Computed values

C₁₆H₁₀Fe₂N₂O₅S (P-1)
functional: r2SCAN+rVV10
convex hull distance ΔE_hull: 289 meV/atom
cohesion energy: 5.33 eV/atom
ρ: 1.84 g/cm³

Cs2GeCl5F (I4mm)
functional: r2SCAN+rVV10
convex hull distance ΔE_hull: 17 meV/atom
cohesion energy: 3.40 eV/atom
ρ: 3.50 g/cm³

Mg₃O₆W (P2₁/c)
functional: DFT-r2SCAN
convex hull distance ΔE_hull: 62 meV/atom
cohesion energy: 5.73 eV/atom
ρ: 5.74 g/cm³
heat of formation with spin-orbit effects included: -2.715 eV/atom

Mg2MnF6 (P-31m)
functional: r2SCAN+U
convex hull distance ΔE_hull: 23 meV/atom
ρ: 3.49 g/cm³

B₂Ba₃N₄ (Immm)
functional: DFT-r2SCAN
convex hull distance ΔE_hull: 28 meV/atom
cohesion energy: 5.38 eV/atom
ρ: 4.77 g/cm³

BrGeI₂Rb (Cm)
functional: r2SCAN+rVV10
convex hull distance ΔE_hull: 31 meV/atom
cohesion energy: 2.82 eV/atom
ρ: 4.23 g/cm³
heat of formation with spin-orbit effects included: -0.950 eV/atom

CdO₈Ra₃Si₂ (P-3m1)
functional: DFT-r2SCAN
convex hull distance ΔE_hull: 1 meV/atom
cohesion energy: 5.57 eV/atom
ρ: 7.29 g/cm³
heat of formation with spin-orbit effects included: -2.889 eV/atom

BiLi₂S₄Y (P2/m)
functional: DFT-r2SCAN
convex hull distance ΔE_hull: 3 meV/atom
cohesion energy: 4.15 eV/atom
ρ: 4.34 g/cm³
heat of formation with spin-orbit effects included: -1.436 eV/atom

O₈SnTaTi₂ (Cmmm)
functional: r2SCAN+U
convex hull distance ΔE_hull: 66 meV/atom
ρ: 6.41 g/cm³
heat of formation with spin-orbit effects included: -2.894 eV/atom

CuFe₅O₈ (F-43m)
functional: r2SCAN+U
convex hull distance ΔE_hull: 56 meV/atom
ρ: 5.21 g/cm³

Br₈CrKPb₂ (P2/m)
functional: r2SCAN+U+rVV10
convex hull distance ΔE_hull: 96 meV/atom
ρ: 4.80 g/cm³
heat of formation with spin-orbit effects included: -1.061 eV/atom

La₂S₃ (C2/m)
functional: r2SCAN+rVV10
convex hull distance ΔE_hull: 164 meV/atom
cohesion energy: 5.91 eV/atom
ρ: 3.98 g/cm³
measured: La2S3 (phase not stated): cohesive energy 683.6 kcal/mol, or 5.9288 eV per atom, density 4.86 g/cm³

MnO₃Zn (Pnma)
functional: r2SCAN+U
convex hull distance ΔE_hull: 95 meV/atom
ρ: 6.07 g/cm³

Na₃S₆UV₂ (C2/m)
functional: DFT-r2SCAN
convex hull distance ΔE_hull: 0.0 meV/atom
cohesion energy: 4.53 eV/atom
ρ: 4.21 g/cm³
heat of formation with spin-orbit effects included: -1.557 eV/atom

NaO₄OsRb (I-4)
functional: DFT-r2SCAN
convex hull distance ΔE_hull: 95 meV/atom
cohesion energy: 4.50 eV/atom
ρ: 4.10 g/cm³
heat of formation with spin-orbit effects included: -1.457 eV/atom

Na2SrWF8 (Pmmm)
functional: r2SCAN+U
convex hull distance ΔE_hull: 50 meV/atom
ρ: 4.89 g/cm³

AuBr₂ClFr (I4/mmm)
functional: r2SCAN+rVV10
convex hull distance ΔE_hull: 0.0 meV/atom
ρ: 6.28 g/cm³
heat of formation with spin-orbit effects included: -1.105 eV/atom

MnO₂ (R-3m)
functional: r2SCAN+U+rVV10
convex hull distance ΔE_hull: 91 meV/atom
ρ: 4.18 g/cm³
measured: MnO2 (pyrolusite (β), P42/mnm): density 5.118 g/cm³ (298 K)

Na3WO3N (Pmn21)
functional: DFT-r2SCAN
convex hull distance ΔE_hull: 0.0 meV/atom
cohesion energy: 4.85 eV/atom
ρ: 4.15 g/cm³
heat of formation with spin-orbit effects included: -1.779 eV/atom
measured: formation enthalpy -1360 kJ/mol (high-temperature calorimetry)

CrCuFeO₄ (P4₁22)
functional: r2SCAN+U
convex hull distance ΔE_hull: 25 meV/atom
ρ: 5.38 g/cm³

C₂₀H₁₄ClFeNO₂ (P-1)
functional: r2SCAN+rVV10
convex hull distance ΔE_hull: 272 meV/atom
cohesion energy: 5.28 eV/atom
ρ: 1.69 g/cm³

Sr3SnN (P-1)
functional: r2SCAN+rVV10
convex hull distance ΔE_hull: 87 meV/atom
cohesion energy: 3.56 eV/atom
ρ: 4.42 g/cm³
heat of formation with spin-orbit effects included: -0.741 eV/atom

O₈PaPuV₂ (P1)
functional: r2SCAN+U
convex hull distance ΔE_hull: 39 meV/atom
ρ: 8.27 g/cm³

Br₁₂PdY₇ (R-3)
functional: r2SCAN+rVV10
convex hull distance ΔE_hull: 23 meV/atom
cohesion energy: 4.45 eV/atom
ρ: 4.61 g/cm³

ordered Mg₀.₂₅Hg₀.₅Cd₀.₂₅S (I-42m)
functional: r2SCAN+rVV10
convex hull distance ΔE_hull: 42 meV/atom
cohesion energy: 2.82 eV/atom
ρ: 5.62 g/cm³
heat of formation with spin-orbit effects included: -0.706 eV/atom

Ce₂O₉SiTi₂ (C2/m)
functional: r2SCAN+U
convex hull distance ΔE_hull: 1 meV/atom
ρ: 5.28 g/cm³

BaO₂ (P2₁/c)
functional: DFT-r2SCAN
convex hull distance ΔE_hull: 73 meV/atom
cohesion energy: 4.59 eV/atom
ρ: 5.31 g/cm³
measured: BaO2 (tetragonal, I4/mmm): density 5.43 g/cm³

Al₂HgO₄ (I-4)
functional: DFT-r2SCAN
convex hull distance ΔE_hull: 101 meV/atom
cohesion energy: 5.09 eV/atom
ρ: 5.51 g/cm³
heat of formation with spin-orbit effects included: -2.375 eV/atom

Br₆CrLiTl₂ (P2₁/c)
functional: r2SCAN+U+rVV10
convex hull distance ΔE_hull: 21 meV/atom
ρ: 5.75 g/cm³
heat of formation with spin-orbit effects included: -1.076 eV/atom

monoclinic Ba₂CoO₇Si₂
functional: r2SCAN+U
convex hull distance ΔE_hull: 0.0 meV/atom
ρ: 4.64 g/cm³

Ag₂Br₂Cl₂Pd (Cmce)
functional: r2SCAN+rVV10
convex hull distance ΔE_hull: 18 meV/atom
cohesion energy: 2.88 eV/atom
ρ: 5.36 g/cm³

CaF₅In (Immm)
functional: DFT-r2SCAN
convex hull distance ΔE_hull: 65 meV/atom
cohesion energy: 4.63 eV/atom
ρ: 3.55 g/cm³